DFT results

Y2TiRh4As3 in P-4m2; DFT (r2SCAN); average Bader charge of Y: 1.76 e; average Bader charge of Ti: 1.37 e; average Bader charge of Rh: -0.81 e; average Bader charge of As: -0.55 e
sodium nickel palladium fluoride (Na2NiPdF8) in Cmmm; r²SCAN+U; distance between the nearest nickel and fluorine atoms: 1.88 Å; distance between the nearest palladium and fluorine atoms: 1.91 Å; distance between the nearest sodium and fluorine atoms: 2.17 Å
lithium lanthanum oxide (LiLaO2) in P21/c, at 300 kelvin; DFT (r2SCAN); lattice component of thermal conductivity (κ_l): 2.6 W m⁻¹ K⁻¹; phonon thermal conductivity of the isotopically pure crystal: 2.7 W m⁻¹ K⁻¹; κ_L at 100 nm grain size: 2.1 W m⁻¹ K⁻¹; lattice thermal diffusivity: 1.0 mm²/s; isochoric volumetric heat capacity: 2.60 MJ/(m³ K); heat-capacity-weighted relative anharmonic linewidth (% of phonon frequency): 6.5
Ge2Se3 in P21/c; r²SCAN+rVV10; E_compound − E_competing phases: 43 meV per atom
rutile tin dioxide, Zn–Sb defect pair (Zn_Sn–Sb_Sn); hybrid DFT (HSE06) (remark: shallow levels aren't counted); highest thermodynamically stable charge state: 2 e; min. stable charge state: -1 e
intermetallic Zr2Rh3Pd3 in Pmmm; DFT (r2SCAN); plasma frequency: 4.62 eV; rms band velocity at the Fermi level: 4.17 ×10⁵ m/s; electrical resistivity times electron MFP: 10.8 ×10⁻¹⁶ Ω m²; minimum plasma energy ħω_p: 4.17 eV; maximum plasma energy ħω_p: 5.02 eV; ρλ along the most favorable axis: 8.81 ×10⁻¹⁶ Ω m²
Co2Ca3Te2O12 in P1; r²SCAN+U; energy above the convex hull: 97 meV per atom; mass density: 5.07 g cm⁻³; formation energy with SOC: -1.911 eV/atom
SrCaB5O9Cl·H2O in P1; DFT (r2SCAN); u_rms(H) along a at 298 K: 0.172 Å; root-mean-square displacement of hydrogen atoms along b at 298 K: 0.191 Å; rms displacement of H along c at 298 K: 0.172 Å; u_rms(B) along a at 298 K: 0.065 Å; root-mean-square displacement of boron atoms along b at 298 K: 0.076 Å; rms displacement of B along c at 298 K: 0.076 Å
intermetallic Fe3Ir8 in C2/m; PBEsol+DMFT; largest screened d-shell local moment in the paramagnetic phase: 1.174 μ_B; instantaneous d-shell moment (maximum over sites): 2.149 μ_B; effective mass enhancement: 1.796
yttrium scandium aluminum nitride (YSc5AlN7) in R3m; r²SCANh; volume: 11 Å³/atom
intermetallic V2FeIr9 in P4/mmm; r²SCAN + SOC; orbital moment per Fe atom (M ∥ a): 0.078 μ_B; V orbital moment for magnetization along the c axis: -0.008 μ_B
orthorhombic ytterbium orthoaluminate, at 300 kelvin; DFT (r2SCAN); cubic anharmonicity of the forces at classical thermal amplitudes as a percentage of the harmonic term: 12; Γ_4ph as a percentage of Γ_total for heat-carrying phonons: 5; coherences' conductivity κ_C as a percentage of total lattice thermal conductivity: 5
intermetallic NbMnPd2 in P4/mmm, vanadium substituting for Nb, 1 of 8 replaced; r²SCAN+rVV10; mean density of states in a window of roughly ±0.4 eV centred on E_F: 0.492 states/eV per atom; spin polarization near the Fermi level: -60.97 %; net spin magnetic moment per cell: 18.6 μ_B; largest single-site spin moment (m_max): 3.626 μ_B
half-Heusler titanium nickel tin; DFT (r2SCAN); wavenumber shift per unit pressure of the highest-lying mode: 3.5 cm-1/GPa; Grüneisen parameter of the highest-frequency mode: 1.90; minimum phonon Gruneisen parameter with a low-frequency cutoff of 50 cm-1: 1.7; bulk modulus: 137 GPa; vs lab value: bulk modulus = 124.9 GPa
lanthanum rhodium germanide (LaRhGe3) in I4mm, fixed LaCoGe3 cell; optB88-vdW; mean density of states in a window of roughly ±0.2 eV centred on E_F: 0.307 states/eV per atom
C24H30Cd2N2O10 in P-1; r²SCAN+rVV10 shifted to the HSE06 gap; energy at which direct absorption first reaches 1 per micrometre: 5.38 eV; theoretical E_onset − E_g: 0.04 eV; energy at which direct absorption first reaches 10 per micrometre: 5.60 eV; α_dir(589 nm): 0.00 per μm; theoretical maximum power conversion efficiency of a 0.5 μm thick solar cell from direct absorption: 0.0 %
intermetallic Ni3Pd2Pt in P-1; DFT (r2SCAN); saturation magnetization: 0.53 T; spin polarization ratio at the Fermi level: -68 %
magnesium pyrovanadate (Mg2V2O7) in P-1, Mo substituting for vanadium (Mo_V), site multiplicity 2, Wyckoff letter i, coordinates 0.46, 0.15, 0.36; r²SCAN with HSE06 band edges (remark: further charges may be stable); (+/0) thermodynamic transition level above the valence band edge: 3.14 eV
lithium nitridotungstate (Li6WN4) in P42/nmc; DFT (r2SCAN); optical permittivity ε_opt: 4.46; ionic dielectric constant ε_ion: 4.69; optical index n: 2.11; optical anisotropy Δn: 0.145; reflectivity below the band gap: 0.128; electronic polarizability: 13.8 Å³ per formula unit
GeSi4C2 in Cm; BEEF-vdW; mean density of states in a window of roughly ±0.4 eV centred on E_F: 0.179 states/eV per atom
CuLiP2N4 in I-4; the study of doping limits (r²SCAN, against HSE06's band edges); p-type Fermi level limit above E_v: -1.51 eV; n-type dopability limit below the conduction-band minimum (CBM): 2.23 eV
Ti2Pd2Cu3 in C2/m; DFT (r2SCAN); real part of the relative permittivity at 633 nm: 7.2; imaginary permittivity ε″ at 633 nm: 22
InGaZnO glass (atomic ratio In:Ga:Zn:O = 14.3:14.3:14.3:57.1), Ba substituting for In (Ba_In); hybrid DFT (HSE06) (remark: this method failed its lab check; a learned potential made the glass); standard deviation over sites of the 0/-1 transition level above the valence band edge: 0.43 eV
KSbB2O6 in Cc; DFT (r2SCAN); second-order elastic constant C44: 62.0 GPa; second-order elastic constant C55: 87.1 GPa; second-order elastic constant C66: 38.5 GPa; second-order elastic constant C15: 27.1 GPa; second-order elastic constant C25: 23.9 GPa; second-order elastic constant C35: 1.6 GPa